Within r2SCAN+rVV10, antifluorite Rb2O (Fm-3m) is found to have an atomic volume of 25.0 Å^3/atom. As measured, Rb2O (Fm-3m) has a volume of 25.52 Å³/atom (diffraction). spinel GeNi2O4 was studied in r2SCAN+U, where its atomic volume equals 10.0 Å^3/atom. Within DFT (r2SCAN), CrFeCoGe (Imm2) is found to have an atomic volume of 11.8 Å^3/atom. AuCdY4Zn2 (Pmm2) (+2.25% biaxial strain parallel to (100)) was studied in DFT (r2SCAN), where its atomic volume equals 24.0 Å^3/atom. Within DFT (r2SCAN), Al7As2Sb5 (R3m) is found to have an atomic volume of 27.5 Å^3/atom. Within vdW-DF2, K2HgSiSe4 (I-42m) (-1.2% uniaxial strain along [001]) is found to have an atomic volume of 30.0 Å^3/atom. C10H7Br3N2O (P-1) was studied in r2SCAN+rVV10, where its atomic volume equals 12.3 Å^3/atom. Experimentally, it has a volume of 12.64 Å³/atom (93 K, diffraction). AlNiY (P-62m) was studied in r2SCAN+rVV10, where its atomic volume equals 17.9 Å^3/atom. AlIn2Mg (I-4m2) was studied in DFT (r2SCAN), where its atomic volume equals 21.9 Å^3/atom. Within DFT (r2SCAN), NbV2Pd9 (P4/mmm) is found to have an atomic volume of 14.9 Å^3/atom. Cs2Se3Sn2 (P213) was studied in DFT (r2SCAN), where its atomic volume equals 39.9 Å^3/atom. S6Ta3Ti (P6322) was studied in r2SCAN+rVV10, where its atomic volume equals 17.8 Å^3/atom. Within MEAM (force field), 3C-CSi is found to have an atomic volume of 10.4 Å^3/atom. In the lab, CSi (F-43m) shows a volume of 10.35 Å³/atom (diffraction). Within SCAN+rVV10, ZnPtSn (F-43m) is found to have an atomic volume of 18.9 Å^3/atom. Within HSE12s, PbZr (Cmcm) is found to have an atomic volume of 24.5 Å^3/atom. Within MACE-MPA-0 (machine-learned potential), CuNiRh8 (P4/nmm) (superlattice, 2/2 stacking) is found to have an atomic volume of 13.7 Å^3/atom.